Within r²SCAN+U, Co₅Sr₆O₁₅ (space group C2) (remark: One compound that might be among its lowest competing phases, Sr5Co4O12 (from the Materials Project, space group P-3c1, with 126 atoms in its primitive cell), went uncalculated, so the energy above the hull may be too low) is found to have a hull distance of 0.0 meV atom⁻¹.

Within r²SCAN+rVV10, ZnIn2Te2Se2 (space group P1) is found to have a hull distance of 10 meV atom⁻¹, an energy of cohesion of 3.08 eV atom⁻¹, a calculated density of 5.58 g/cm³ and a formation energy with SOC of -0.592 eV atom⁻¹.

Li6MgH8 (space group Fm-3m) was studied in r2SCAN meta-GGA, where its hull distance equals 20 meV atom⁻¹, its energy of cohesion equals 2.40 eV atom⁻¹ and its calculated density equals 0.91 g/cm³.

SrTeS₃ (space group Pnma) was studied in r²SCAN+rVV10, where its hull distance equals 41 meV atom⁻¹, its energy of cohesion equals 3.73 eV atom⁻¹, its calculated density equals 3.92 g/cm³ and its formation energy with SOC equals -0.987 eV atom⁻¹.